Calculated properties

Task: estimate the r2SCAN+rVV10 result for LaKSiSe4 (P2_1).
Answer: average electron effective mass 1.30 m_e

Task: estimate the HSE06 result for a vacant silicon site adjacent to silicon-site germanium in 4H-SiC (remark: Ge_Si–v_Si can rearrange into a lower defect; another spin is within 0.1 eV).
Answer: magnetic moment (q = -2) 2 μB

Task: estimate the r2SCAN result for AlCoTa4 (P4/mcc).
Answer: calculated band gap including spin-orbit coupling 0.00 eV

Q: What does r2SCAN give for Gd8Sc8W7TeO48 (P1)?
A: The modulus of elasticity in tension is 207 GPa.

Q: What does r2SCAN give for FrGaSe2O8 (C2/m)?
A: The average QTAIM atomic volume of Fr is 40.9 Å3, the average QTAIM atomic volume of Ga is 6.8 Å3, the average QTAIM atomic volume of Se is 8.3 Å3 and the average QTAIM atomic volume of O is 15.8 Å3.

Task: estimate the r2SCAN+SOC result for Sr2CrO5 (C2/m) (remark: The undoped crystal's own electrons and holes change the coefficient by 10 μV/K or more up to 10¹⁹ per cm³ at 900 K, and the second set's often at heavier doping and lower temperature too. Those values hang on the gap, and on giving electrons and holes the same relaxation time. r2SCAN usually makes a gap too narrow. HSE06 gives these bands a gap of 2.13 eV).
Answer: electrical conductivity per relaxation time σ/τ of the undoped material at 600 K 0.00047 ×10¹⁸ per Ω m s and electrical conductivity per relaxation time σ/τ of the undoped material at 900 K 0.023 ×10¹⁸ per Ω m s

Q: What does r2SCAN give for PtInF6 (P-1) (at 300 K)?
A: The a-axis phonon thermal conductivity κ_ph is 3.9 W m-1 K-1, the b-direction phonon thermal conductivity k_ph is 5.5 W m-1 K-1 and the lattice part of the thermal conductivity along c is 7.1 W m-1 K-1.

Task: estimate the r2SCAN shifted to the HSE06 gap result for VTiLaO6 (P3).
Answer: index of refraction at 589 nm for light polarized perpendicular to the c-axis 2.37 and n_c(589 nm) 2.15

Q: What does r2SCAN give for Sn2AlLa2 (Immm)?
A: The La 5d projected DOS at the Fermi level (states/eV per La atom) is 0.57, the La 4f projected DOS at the Fermi level (states/eV per La atom) is 0.054, the Al 3p projected DOS at the Fermi level (states/eV per Al atom) is 0.14, the Sn 5s projected DOS at the Fermi level (states/eV per Sn atom) is 0.023 and the Sn 5p projected DOS at the Fermi level (states/eV per Sn atom) is 0.19.

Q: What does HSE06 give for the (101) face of CrTi4Ge3 (I4/mcm) (film thickness 4.4 Å)?
A: The electronic DOS in a window of about ±0.2 eV centered on the Fermi energy is 0.449 states/eV per atom.

Task: estimate the r2SCAN result for Mo4U2Rb6O21 (P-1).
Answer: d_NN(Mo–O) 1.73 Å, d_NN(U–O) 1.81 Å and d_NN(Rb–O) 2.77 Å

Task: estimate the r2SCAN result for AlZn2Pd5 (I4/mmm).
Answer: bare plasma frequency ω_pl 5.15 eV, root mean square (RMS) electron velocity on the Fermi surface 6.91 ×10⁵ m/s, electrical resistivity times electron MFP 13.4 ×10⁻¹⁶ Ω m², min. plasma freq. 4.84 eV, maximum Drude plasma frequency 5.74 eV and ρλ product along the best axis 10.5 ×10⁻¹⁶ Ω m²

Task: estimate the r2SCAN+rVV10 result for melt-quenched amorphous Ge0.48Te0.37S0.15 (remark: a learned potential made the glass).
Answer: mass density (ρ) 5.090 g/cm3, modulus of elasticity in tension 30.550 GPa, CN_avg 2.943, mean bond distance 2.626 Å and formation energy E_f -0.007 eV per atom

Q: What does r2SCAN give for Ti2Zn3O7 (Cmc2_1)?
A: The % change in a per 1% change in cell volume is 0.23, the Δb/b (%) per 1% ΔV/V is 0.41 and the Δc/c (%) per 1% ΔV/V is 0.36.

Q: What does r2SCAN give for KInP2S7 (C2) (at 0.5 GPa)?
A: The cell volume per atom is 25.0 A^3/atom.
Experiment gives KInP2S7 (C2) at ambient pressure a volume of 24.74 Å³/atom (diffraction).

Q: What does r2SCAN give for La3MgCo (C2/m)?
A: The La 5d PDOS per atom integrated over occupied states is 2.4, the centre of gravity of the occupied La 5d states with respect to the Fermi energy is -1.40 eV, the La 4f PDOS per atom integrated over occupied states is 0.2, the centre of gravity of the occupied La 4f states with respect to the Fermi energy is -1.20 eV, the Co 3d PDOS per atom integrated over occupied states is 7.9 and the centre of gravity of the occupied Co 3d states with respect to the Fermi energy is -1.72 eV.

Q: What does r2SCAN give for the (100) surface of Bi6Cr2O15 (Ccc2) (ending in half a plane of O over O and O)?
A: The E_surf is 0.66 J/m^2.

Q: What does r2SCAN+rVV10 give for ScTb2K3S6 (C2/m)?
A: The electron effective mass along the b axis is 0.55 m_e, the effective mass of electrons at an angle of 5° to the crystallographic a axis is 0.58 m_e and the m_e* (5° from c*) is 0.87 m_e.

Task: estimate the PBEsol result for Ta2CaO6 (P4/mmm).
Answer: average high-frequency dielectric constant 5.230, direction-averaged n(0) 2.287 and birefringence (n_e − n_o) -0.003

Task: estimate the r2SCAN result for Al3Ga2Sr2 (C2/m).
Answer: unscreened Drude plasma energy 3.74 eV, smallest principal Drude plasma energy ħω_p 2.93 eV, lowest bulk plasmon energy 11.92 eV, opaque-surface solar absorptance α_sol 46 %, daylight transmittance of a 10 nm film 21 % and spectral width of the hyperbolic regime 0.00 eV

Task: estimate the r2SCAN result for AuCuLa2 (Amm2).
Answer: elastic tensor component C11 87.3 GPa, elastic tensor component C12 47.6 GPa, elastic tensor component C13 52.8 GPa, elastic tensor component C22 77.0 GPa, elastic tensor component C23 51.2 GPa and elastic tensor component C33 77.9 GPa

Q: What does r2SCAN+rVV10 give for Cs2CaThS4 (P2/m)?
A: The energy above the hull (EAH) is 0.0 meV per atom, the cohesive energy is 4.88 eV per atom, the calculated density is 4.53 g/cm3 and the SOC-corrected formation energy is -2.081 eV per atom.

Q: What does r2SCAN give for GaNi4CoTe2 (R-3m)?
A: The max. atomic moment is 1.54 μB, the magnetic polarization J is 0.00 T, the Fermi-level spin polarization magnitude is 0.00 % and the energy by which FM order is favored over the best competing order is -12.4 meV per magnetic atom.

Task: estimate the r2SCAN result for LaAcSn6 (P4/mmm).
Answer: d_NN(La–Sn) 3.39 Å, first-neighbor distance r(Sn–Sn) 3.39 Å and d_NN(Ac–Sn) 3.44 Å

Task: estimate the r2SCAN result for Sn4STe3 (C2/m).
Answer: avg. NN distance at the Sn site (6 neighbors) 3.119 Å

Task: estimate the r2SCAN+rVV10 result for C6H18Cl4P2Re (P2_1/c).
Answer: average electron effective mass 28.00 m_e

Q: What does r2SCAN+rVV10 give for KAsS2 (Cc)?
A: The bulk modulus B_0 is 17 GPa.

Task: estimate the r2SCAN+rVV10 result for C4H4O2 (P2_1).
Answer: cell volume per atom 9.6 A^3/atom
When it is measured, the volume is 10.63 Å³/atom (190 K, diffraction).

Task: estimate the r2SCAN+rVV10 result for KBa4As3O (I4/mcm).
Answer: m*_DOS (electrons) 5.9 m_e, effective density of states at the conduction band edge at 300 K 3.6e+20 cm⁻³, CB1–CB2 separation 0.00 eV, effective mass (holes) 1.2 m_e, valence band DOS mass 1.9 m_e and N_V (300 K) 6.5e+19 cm⁻³

Q: What does r2SCAN+rVV10 give for CuRbCl3 (C2/c) (T = 300 K)?
A: The 100 × F_cubic/F_harmonic at classical thermal displacements is 25, the four-phonon share of heat-carrying phonon scattering in per cent is 19 and the tunnelling contribution as a percentage of thermal conductivity is 33.

Task: estimate the SevenNet-0 (machine-learned potential) result for ordered Sn0.5Ge1.5C (Cm) (remark: doubtful: it relaxed to a cell whose proportions differ from the given one's by over 8%).
Answer: cell volume per atom 17.5 A^3/atom

Q: What does r2SCAN+rVV10 give for YbK6Br8 (Fm-3m)?
A: The electric field gradient V_zz at K is 0.72 ×10²¹ V/m², the EFG asymmetry parameter η at the K site is 0.61, the K quadrupolar coupling magnitude is 1.05 MHz, the highest nuclear quadrupole resonance frequency of potassium is 0.555 MHz and the electric field gradient V_zz at Yb is 0.00 ×10²¹ V/m².